{"compound": "tetragonal RuSn2", "space_group": "I4/mcm", "system": "Ru 3d5/2 level", "method": "HSE", "binding energy from the Fermi level [eV]": 277.24}
{"compound": "Sc6Co2Ru", "space_group": "Immm", "method": "r²SCAN", "net magnetic moment [μB per atom]": 0.01}
{"compound": "chalcopyrite-ordered InGaAs2", "system": "In vacancy defect, under the most favorable growth conditions for the defect", "method": "r2SCAN+rVV10 with HSE06 band edges", "formation energy with Fermi level at valence band top (charge +1) [eV]": 2.33, "formation energy with Fermi level at valence band top (charge -1) [eV]": 3.50, "formation energy with Fermi level at valence band top (charge -3) [eV]": 4.42}
{"compound": "tetragonal BaPd2As2", "space_group": "I4/mmm", "method": "HSE", "computed band gap [eV]": 0.00, "measured": "BaPd2As2 (P4/mmm): band gap = 0 eV (a metal, no gap)"}
{"compound": "AlN", "system": "Hf atom occupying an Al lattice site neighboring a Hf atom occupying an Al lattice site", "method": "r²SCAN", "lowest energy found relative to the nearest pair (charge +2, 4.37 Å apart) [eV]": -0.20}
{"compound": "Ba2TiSi2O8", "space_group": "P4bm", "system": "(100) surface, ending in O over Ba", "method": "r²SCAN", "filled surface states above valence top [eV]": 0.64, "empty surface states below conduction bottom [eV]": 0.16, "tensile surface stress averaged over directions [N/m]": 1.8}
{"compound": "tetragonal LaY5Mg4", "space_group": "P4/mmm", "method": "r²SCAN", "formation energy [eV per atom]": -0.07}
{"compound": "I4/mcm Nb5Si3(110) on Fm-3m BaTe(100), fit 2", "method": "r2SCAN+rVV10 with HSE06 band edges", "remark": "this method failed a lab check: a barrier's change between two metals on one substrate", "electron barrier [eV]": -0.0147, "hole barrier [eV]": 2.06}